compound & symmetry & case & theory & remark & volume [A^3/atom] & experiment \\
\hline
AuTa & #59 & - & DFT-r2SCAN & - & 17.5 & - \\
Mo2MnSe4S2 & #9 & - & r2SCAN+rVV10 & - & 19.7 & - \\
GaNb6As & #200 & - & r2SCAN+rVV10 & - & 16.9 & - \\
MgHg2ZnS4 & I-42m & - & DFT (LDA) & - & 22.5 & - \\
HfTa2C2 & Immm & - & r2SCAN+D3(BJ) & - & 13.5 & - \\
Sr2Al2O5 & P4/mmm & - & DFT-PBEsol & - & 11.9 & - \\
UCrOSe2 & #12 & - & DFT-r2SCAN & - & 18.4 & - \\
Ru3Ca2O8 & #12 & - & DFT-r2SCAN & - & 12.8 & - \\
GaIn3B2P6 & #156 & - & PET-OMat-S+D3(BJ) (machine-learned potential) & - & 19.6 & - \\
Li5NCl2 & Immm & - & DFT-PBEsol & - & 15.1 & - \\
Bi2Se & #164 & - & r2SCAN+rVV10 & - & 31.7 & - \\
C14H12N2O & #2 & - & r2SCAN+rVV10 & - & 9.6 & - \\
BaZnOSe & P3m1 & - & PET-MAD-S 1.6 (machine-learned potential) & - & 22.7 & - \\
ZnCuNiLa & #160 & - & DFT-PBEsol & - & 18.1 & - \\
AuCaSb & #186 & - & DFT-PBEsol & - & 23.7 & AuCaSb (P63/mmc): volume = 23.85 Å³/atom (diffraction) \\
NiCo2Fe5 & #139 & - & DFT-r2SCAN & - & 11.5 & - \\
Zn3Rh2NiZr3 & #189 & - & DFT-r2SCAN & - & 16.3 & - \\
TiZr3Se & #221 & - & SCAN & - & 24.1 & - \\
CeTe3 & Cmcm & - & revPBE & it relaxed far from the starting structure & 39.7 & CeTe3 (Ama2): volume = 31.13 Å³/atom (diffraction) \\
W2Ta2S7Se & #156 & - & HSE06+D3(BJ) & - & 17.8 & - \\
GaRuMg & #38 & - & DFT-r2SCAN & - & 14.8 & - \\
ScLiTe2 & #166 & - & DFT-r2SCAN & - & 26.2 & - \\
Ga2In2AsSbP2 & #6 & pressure: 0.5 GPa & DFT-PBEsol & - & 25.1 & - \\
KGaTe2 & Fdd2 & - & DFT-HSE06 & - & 37.1 & - \\